r2SCAN gives ordered Zr1.5Ti0.5Rh (P4/mmm, No. 123) a magnetic moment per atom of 0.00 μB per atom. r2SCAN with HSE06 band edges gives the Fe_{Zn} defect in α-As2BaZn2 (site 4c at 0.1 0.25 0.05) (remark: further charges may be stable) an emission FWHM at 300 K for hole capture in charge state -1 of 0.22 eV. r2SCAN predicts that the V_{Y} (q = 0) defect in CdInS4Y (Imma, No. 74) (Y-rich) has a defect formation energy (no ionic relaxation) of 10.54 eV and a net magnetic moment change Δμ of 1 Bohr magnetons. r2SCAN gives Ca2PbO4 (calcium plumbate) (Pbam, No. 55) an optical dielectric constant of 4.27, an ε_ionic of 9.37, a n of 2.07, a Δn of 0.100, a reflectivity below the band gap of 0.121 and an electronic dipole polarizability of 12.0 Å³ per formula unit. HSE06 gives Ge vacancy in GeS2 (P42/nmc) (remark: further charges may be stable) a (+/0) thermodynamic transition level above the valence band edge of 0.39 eV, a donor ionization energy (+/0) of 1.87 eV, a (0/2-) thermodynamic transition level above the valence band edge of 1.60 eV and a (0/2-) thermodynamic transition level below the conduction band edge of 0.66 eV. r2SCAN+rVV10 predicts that I4MgSr (P2/m, No. 10) has an energy above the convex hull of 40 meV atom⁻¹, an E_coh per atom of 3.14 eV per atom, a mass per unit volume of 4.32 g/cm3 and a DFT+SOC formation energy of -1.526 eV per atom. r2SCAN gives Cu5Au6Ga (Immm) an imaginary part of the interband dielectric function at 3 eV of 7.6 and an imaginary part of the interband dielectric function at 5 eV of 5.1. r2SCAN+U+rVV10 gives K4MnBr6 (R-3c) a hole effective mass in the ab plane of 3.7 m₀ and a hole eff. mass (c direction) of 3.6 m₀. PBEsol+D3(BJ) predicts that hexagonal lithium peroxide has a cell volume per atom of 7.9 Å^3/atom. Experimentally, it has a volume of 8.47 Å³/atom (diffraction). r2SCAN+U gives NiO4PtZn (Imma, No. 74) an absolute value of the nuclear quadrupole coupling constant of nickel of 21.8 MHz and a Ni NQR frequency ν_NQR (highest line) of 10.9 MHz. r2SCAN gives CsO8PtS2 (P-1, No. 2) (at 300 K) a wavenumber below which vibrational modes carry 50% of the heat current of 45 cm-1. r2SCAN gives RuY3Zn2 (Cmmm, No. 65) a wavelength at the reflectance minimum of 400 nm and a reflectance at the dip of 41 %.